{"compound": "wolframite-type GaTaO4", "space_group": "P2/c", "measured": "band gap 4.61 eV (powder, diffuse reflectance)", "method": "optB88-vdW", "calculated largest gap near EF [eV]": 3.471, "calculated HOMO-LUMO energy gap ΔEHL [eV]": 3.471}
{"compound": "IrNTe", "space_group": "P21/c", "method": "r2SCAN meta-GGA", "Debye temperature from elastic constants [K]": 395.7}
{"compound": "Zn3SeS2", "space_group": "Cc", "system": "Al on Zn's site, site 4a at 0 0.08 0, in the growth that favours it most", "method": "r2SCAN with HSE06 band edges", "ΔEf(q = +1) with the Fermi energy at the VBM [eV]": -1.70, "ΔEf(q = 0) with the Fermi energy at the VBM [eV]": 1.25, "ΔEf(q = -1) with the Fermi energy at the VBM [eV]": 4.80}
{"compound": "ScHfSi2", "space_group": "Amm2", "method": "r2SCAN meta-GGA", "volumetric mass density [g/cm3]": 6.67, "energy relative to competing phases [meV/atom]": 17, "DOS(EF) [per eV per atom]": 0.37}